Simulation summary

DFT-r2SCAN run on Cu2PtSc (space group No. 59) finished: absorptive part of the interband relative permittivity at 0.5 eV = 34, absorptive part of the interband relative permittivity at 0.75 eV = 32, absorptive part of the interband relative permittivity at 1 eV = 33, absorptive part of the interband relative permittivity at 1.25 eV = 19, absorptive part of the interband relative permittivity at 1.5 eV = 15, absorptive part of the interband relative permittivity at 2 eV = 18
DFT-r2SCAN run on ZrNiIrZn (space group I-4m2) finished: ΔEf = -0.57 eV atom⁻¹
DFT-HSE06 run on Bi2InO4F (space group C2/m) finished: strong optical absorption onset E_onset at 10 μm⁻¹ = 4.401 eV, R(589 nm) = 15.81 %, optical constant n at 589 nm = 2.320, 589 nm extinction coefficient = 0.000, optical constant n at 193 nm = 2.414, 193 nm extinction coefficient = 1.430
Boltzmann equation in the hybrid HSE06 run on Cu3AsSe2S2 (space group No. 5), temperature: 300 finished: direction-averaged lattice thermal conductivity κ_lat at 300 K from the HSE06 phonon BTE = 2.82 W/(m·K), smallest principal value of the HSE06 BTE lattice thermal conductivity tensor at 300 K = 2.45 W/(m·K), highest-to-lowest directional ratio of lattice thermal conductivity κl at 300 K obtained by solving the BTE with HSE06 = 1.28, avg. phonon linewidth/frequency (300 K, BTE, HSE06) = 4.33 %, κC/(κP + κC) at 300 K (phonon BTE, HSE06) = 4.24 %
vdW-DF3-opt1 run on SnZnP2 (space group No. 115), (001) biaxial strain, ε = +2% finished: calculated bandgap energy = 0.38 eV; vs lab value: unstrained SnZnP2 (I-42d): band gap = 1.66 eV (298 K, direct)
DFT-PBEsol run on Al2Ag2Mg (space group No. 12), (001) biaxial strain, ε = +2.4% finished: lowest optical-branch frequency at the BZ center (negative for an imaginary mode) = 67.81 cm⁻¹
r2SCAN+SOC run on Sn3Bi2Se6 (space group No. 166), CB electrons (remark: The undoped crystal's own electrons and holes change the coefficient by 10 μV/K or more up to 10²⁰ per cm³ at 300 K, up to 10²⁰ at 600 K and up to 10²⁰ at 900 K, and the second set's often at heavier doping and lower temperature too. Those values, of which some even have their sign reversed, hang on the overlap, and on giving electrons and holes the same relaxation time. r2SCAN can close a real gap. HSE06 gives these bands a gap of 0.06 eV) finished: Seebeck coefficient (1e+18 cm⁻³ doping, 600 K) = 102 μV K⁻¹, Seebeck coefficient (1e+19 cm⁻³ doping, 600 K) = 91 μV K⁻¹, Seebeck coefficient (1e+20 cm⁻³ doping, 600 K) = -19 μV K⁻¹
r2SCAN+rVV10 run on TiTe2–single-layer PtSe2 interface finished: work of adhesion W_adh for rigid separation = 0.292 J m-2, monolayer–substrate separation = 3.35 Å, work function Φ of the contact = 5.02 eV, change in vacuum level upon adsorption of the 2D material = 0.000532 eV
DFT-r2SCAN run on TlLa2Ge2 (space group No. 127) finished: ħω_p = 3.36 eV, root mean square (RMS) electron velocity on the Fermi surface = 5.44 ×10⁵ m/s, interconnect figure of merit ρλ = 25.6 ×10⁻¹⁶ Ω m², ωp,min = 2.71 eV, largest principal plasma frequency = 4.39 eV, product of resistivity and electron mean free path along the most favourable axis = 13.9 ×10⁻¹⁶ Ω m²
r2SCAN+rVV10 run on monoclinic SnK2Cl6 finished: centroid of the occupied Cl 3p PDOS (E_VBM = 0) = -1.16 eV
DFT-HSE06 run on LiRbS (space group No. 129) finished: volume = 23.6 Å3/atom; vs lab value: volume = 23.67 Å³/atom (diffraction)
DFT-r2SCAN run on Co2FeSn (space group Pmn21) finished: magnetic moment per atom = 0.00 μB/atom; vs lab value: Co2FeSn (Fm-3m): saturation moment per atom = 1.295 μB (film, 5 K, magnetometry)
DD-RSH-CAM run on alpha-Ga4GeO8, magnesium substituting for gallium, 4i site at (0.24, 0, 0.64) (remark: further charges may be stable) finished: emission linewidth at 300 K for electron capture by the 0 charge state = 0.77 eV
DFT-r2SCAN run on Zn12Pt7 (010) surface (space group No. 55), PtZn termination above Zn finished: surface energy = 1.21 J m-2
DFT-r2SCAN run on Ba3ScIrO6 (space group R-3c), at 600 K finished: cubic anharmonicity of the forces at classical thermal amplitudes as a percentage of the harmonic term = 22, four-phonon scattering as a percentage of all scattering of heat-carrying phonons = 8, coherences' conductivity κC as a percentage of total lattice thermal conductivity = 14
DFT-r2SCAN run on AuPd2Sr2 (space group No. 71) finished: Pd 4d electron count per atom (filled states) = 9.6, occupied Pd 4d band centre relative to EF = -2.67 eV, Au 5d electron count per atom (filled states) = 9.8, occupied Au 5d band centre relative to EF = -4.58 eV
DFT-r2SCAN run on Au2V (space group No. 71) finished: ħω_p = 2.41 eV, root mean square (RMS) electron velocity on the Fermi surface = 2.73 ×10⁵ m/s, interconnect figure of merit ρλ = 28.8 ×10⁻¹⁶ Ω m², ωp,min = 2.08 eV, largest principal plasma frequency = 2.60 eV, product of resistivity and electron mean free path along the most favourable axis = 23.2 ×10⁻¹⁶ Ω m²
DFT-r2SCAN run on Ga2Ir7La3 (space group No. 166) finished: ΔEf = -0.77 eV atom⁻¹
r2SCAN with the coupling to phonons run on Sc3Tb4Se7 (space group No. 166) finished: electronic heat capacity coefficient γel (r2SCAN functional) = 34.97 mJ/(mol K²)
DFT-HSE06 run on Al2CuAgS4 (100) surface (space group No. 121), slab thickness = 10.6 Å finished: CBM depth below vacuum = 4.87 eV
DFT-r2SCAN run on VTi2Te4 (space group No. 8) finished: calculated bandgap energy = 0.06 eV
r2SCAN+U ΔSCF, scaled to measurement run on AlYBr6 (space group No. 2) finished: estimated energy of the first Ce³⁺ 4f–5d absorption band = 3.42 eV
DFT-r2SCAN run on Pt7Nb2 (space group No. 12) finished: ΔEf = -0.38 eV atom⁻¹
PBE0 run on D022 Al3V (space group No. 139) finished: volume = 14.3 Å3/atom